Calculated properties

Formula	Space group	Case	measured	Method	Cell volume per atom [Å³/atom]
monoclinic Li4Ti3O8	C2, No. 5	-	-	r2SCAN+U	10
RuTe2	Pa-3	+2% biaxial strain in the (001) plane	unstrained RuTe2 (Pa-3): volume 21.75 Å³/atom (diffraction)	r2SCAN	23
trigonal PdNiSn2	P-3m1, No. 164	-	-	PBEsol	18
cubic Mo	Im-3m, No. 229	at 10 GPa	Mo (Im-3m) at ambient pressure: volume 15.59 Å³/atom (diffraction)	PBE	15
tetragonal Fr2ThI4Br2	I4/mmm, No. 139	-	-	r2SCAN+rVV10	45
hexagonal close-packed Ti	-	-1.6% biaxial strain in the (0001) plane	unstrained Ti (P63/mmc): volume 17.64 Å³/atom (diffraction)	GFN1-xTB (tight binding)	18
Hg2PO3F	P1	-	Hg2PO3F (Ibam): volume 17.48 Å³/atom (298 K, diffraction)	vdW-DF3-opt2	18
trigonal B2NP	P3m1, No. 156	at 3 GPa	-	r2SCAN	9
monoclinic BeFeF5	C2/c, No. 15	-	-	r2SCAN+U	12
rhombohedral CaCN2	R-3m, No. 166	+1.6% biaxial strain in the (0001) plane	unstrained CaCN2 (R-3m): volume 14.54 Å³/atom (diffraction)	PET-OMAD-S (machine-learned potential)	15
beta-TaON	-	-	volume 10.66 Å³/atom (diffraction)	HSE06	11
orthorhombic Sc3RuC4	Immm, No. 71	-	volume 11.51 Å³/atom (293 K, diffraction)	r2SCAN	12
cubic Ca3Tb2Si3O12	Ia-3d, No. 230	-	-	PBEsol	12
tetragonal TaPt	P4/mmm, No. 123	-	-	PBEsol	16
Ra2Pt	P63mc	-	-	r2SCAN	49
Hf3WAl2C2	P3m1	-	-	r2SCAN	16